a hybrid's calculation of manganese's light (HSE06 ΔSCF on r²SCAN+U's structure, scaled to measurement) run on Ca2Pb2Mg2WTeO12 [P1] finished: energy of Mn²⁺'s emission = 1.99 eV
HSE06 run on barium copper vanadium oxide (BaCu2V2O8) [P-1] finished: sizes of the largest moments within atomic spheres (Cu) = 0.75 μB
r2SCAN run on Y3InB [Pm-3m] finished: interband ε2 (0.5 eV) = 29, interband ε2 (0.75 eV) = 18, interband ε2 (1 eV) = 21, interband ε2 (1.25 eV) = 16, interband ε2 (1.5 eV) = 15, interband ε2 (2 eV) = 9.6
r²SCAN+rVV10 with HSE06 band edges run on BaLaAuSeS2 [Cmcm], lanthanum-site zirconium (Zr_La) (remark: further charges may be stable) finished: emission width at 300 K (hole capture at charge 0) = 0.35 eV
r²SCAN and r²SCAN+rVV10 run on lanthanum rhodium telluride (LaRhTe) [F-43m] (remark: signs depend on the cell's orientation) finished: Pockels coefficient (r41) = -1.83 pm/V
r2SCAN run on SnN [P-62m] finished: lowest optical phonon at the zone centre (negative if imaginary) = 72.34 cm⁻¹
r2SCAN run on Ti8CN7 [Fm-3m] finished: formation energy = -1.84 eV/atom
r2SCAN run on CaNi intermetallic [Pnma] finished: width of hyperbolic range = 0.00 eV, mean interband ε2 from 800 to 2500 nm = 27